DFT results

Q: What does r²SCAN give for Ti3TaC2Si2 (space group Pmm2) (at p = 3 GPa)?
A: The lattice constant a is 3.010 Å, the lattice constant b is 5.672 Å, the lattice constant c is 6.371 Å, the density is 6.179 g/cm³, the mean distance to the nearest neighbour is 2.275 Å and the shortest distance from Si to its first shell of neighbours is 2.624 Å.

Task: estimate the optB86b-vdW result for UB2 (space group P6/mmm).
Answer: lattice constant a 3.079 Å and lattice constant c 4.020 Å
Experiment gives it a = 3.136, c = 3.988 Å (AlB2 type).

Q: What does r²SCAN give for Ge-site Ga (8-fold site) in NiPdGe2 (space group P2_1/m) (doped with 25% gallium)?
A: The lattice constant a is 5.626 Å, the lattice constant b is 3.390 Å, the lattice constant c is 6.136 Å, the mean distance from the doped site to its 8 nearest neighbours is 2.586 Å and the change in volume per atom is -0.811 %.

Q: What does PBEsol give for a sheet of Au2BrI?
A: The lattice constant a is 5.796 Å, the lattice constant b is 5.977 Å and the height between the outermost atoms is 4.177 Å.

Task: estimate the r²SCAN result for BiSbIn2O6 (space group Pmn2_1) (-1% uniaxial deformation along [001]).
Answer: lattice constant a 8.100 Å, lattice constant b 6.130 Å, lattice constant c 5.464 Å, density 8.035 g/cm³, mean distance to the nearest neighbour 2.107 Å and shortest distance from Bi to its first shell of neighbours 2.144 Å

Q: What does r²SCAN give for MgY3Si2 (space group P4/mmm)?
A: The lattice constant a is 3.707 Å, the lattice constant c is 10.30 Å, the density is 4.071 g/cm³, the mean distance to the nearest neighbour is 3.077 Å and the mean distance from Si to its 8 nearest neighbours is 3.083 Å.

Q: What does r²SCAN give for AuY4AsSe2 (space group P2/m)?
A: The lattice constant a is 7.137 Å, the lattice constant b is 4.054 Å and the lattice constant c is 7.218 Å.

Q: What does BEEF-vdW give for Mg2Si (space group Fm-3m)?
A: The lattice constant a is 6.367 Å.
When Mg2Si (Fm-3m) is measured, a = 6.338 Å (300 K).

Q: What does r²SCAN give for Ag2ZnGa2S5 (space group Cm) (-0.5% biaxial strain in the (001) plane)?
A: The lattice constant a is 19.98 Å, the lattice constant b is 3.755 Å, the lattice constant c is 5.839 Å, the density is 4.599 g/cm³, the mean distance to the nearest neighbour is 2.320 Å and the shortest distance from Ag to its first shell of neighbours is 2.504 Å.

Task: estimate the r²SCAN result for Te-site Br (site 3 of 3) in Ag2BaGeSeTe3 (space group P1) (1 of 12 replaced).
Answer: lattice constant a 6.830 Å, lattice constant b 6.839 Å, lattice constant c 7.084 Å, mean distance from the doped site to its 3 nearest neighbours 3.103 Å and change in volume per atom -0.624 %

Task: estimate the r²SCAN result for InNi2Lu2 (space group P4/mbm).
Answer: lattice constant a 7.259 Å and lattice constant c 3.522 Å

Task: estimate the r²SCAN result for Ti-site Ta (next to 6 Ga, 2 Ti and 4 Zn) in Ga5Zn2Ti5 (space group C2/m) (doped with 6.67% tantalum).
Answer: lattice constant a 13.66 Å, lattice constant b 4.083 Å, lattice constant c 8.509 Å, mean distance from the doped site to its 12 nearest neighbours 2.811 Å and change in volume per atom 0.138 %

Task: estimate the HSE06 result for monoclinic Y2O3 (space group C2/m).
Answer: lattice constant a 13.94 Å, lattice constant b 3.480 Å, lattice constant c 8.593 Å, density 5.487 g/cm³, mean distance to the nearest neighbour 2.228 Å and β of the conventional cell 100.3 °
As measured, Y2O3 (C2/m) has a = 13.892, b = 3.494, c = 8.614 Å (synchrotron powder XRD, on the paper's own axes) and a density of 5.43 g/cm³ (monoclinic).

Task: estimate the r²SCAN result for Ni-site Pt (12-fold site) in Ni5ZrSi (space group P4/mmm) (1 of 20 replaced).
Answer: lattice constant a 3.738 Å, lattice constant c 6.384 Å, mean distance from the doped site to its 12 nearest neighbours 2.676 Å and change in volume per atom 1.563 %

Task: estimate the HSE06 result for PbSiO3 (space group P2/c).
Answer: lattice constant a 11.360 Å, lattice constant b 7.112 Å, lattice constant c 13.124 Å and cell angle β 119.88 degrees
Measurements on it find a = 11.195, b = 7.037 Å (single crystal, single-crystal X-ray diffraction, on the paper's own axes).

Q: What does PBEsol give for In3Pd4Co (space group P2/m)?
A: The lattice constant a is 5.577 Å, the lattice constant b is 4.103 Å, the lattice constant c is 5.581 Å, the density is 10.81 g/cm³, the mean distance to the nearest neighbour is 2.715 Å and the β of the conventional cell is 94.13 °.

Task: estimate the HSE06 result for Ge6SnSi3C6 (space group Pm) (+2% biaxial strain in the (001) plane).
Answer: lattice constant a 5.960 Å, lattice constant b 6.966 Å, lattice constant c 5.901 Å, density 5.100 g/cm³, mean distance to the nearest neighbour 2.026 Å and shortest distance from Si to its first shell of neighbours 1.930 Å

Q: What does r²SCAN give for zinc-blende BeSe (space group F-43m) (+1.2% biaxial strain in the (111) plane)?
A: The lattice constant a is 5.201 Å, the density is 4.155 g/cm³, the mean distance to the nearest neighbour is 2.237 Å, the shortest distance from Se to its first shell of neighbours is 2.237 Å, the longest distance from Se to its first shell of neighbours is 2.257 Å and the strain normal to the (111) plane is -0.452 %.
In experiments on unstrained BeSe (cF8, F-43m), a = 5.14 Å. In experiments on unstrained BeSe (sphalerite, F-43m), the density is 4.315 g/cm³.

Task: estimate the HSE06 result for Ag3PS4 (space group I-42m) (under biaxial strain of -2% in the (001) plane).
Answer: lattice constant a 5.577 Å, lattice constant c 11.17 Å, density 4.615 g/cm³, mean distance to the nearest neighbour 2.241 Å, shortest distance from P to its first shell of neighbours 2.047 Å and longest distance from P to its first shell of neighbours 2.047 Å

Task: estimate the r²SCAN result for Al3ZnTi2 (space group P6_3/mmc).
Answer: lattice constant a 5.144 Å, lattice constant c 8.094 Å, density 4.335 g/cm³, mean distance to the nearest neighbour 2.642 Å and shortest distance between two atoms 2.502 Å

Q: What does r²SCAN give for ZrNb5N6 (space group R32)?
A: The lattice constant a is 5.200 Å and the lattice constant c is 16.70 Å.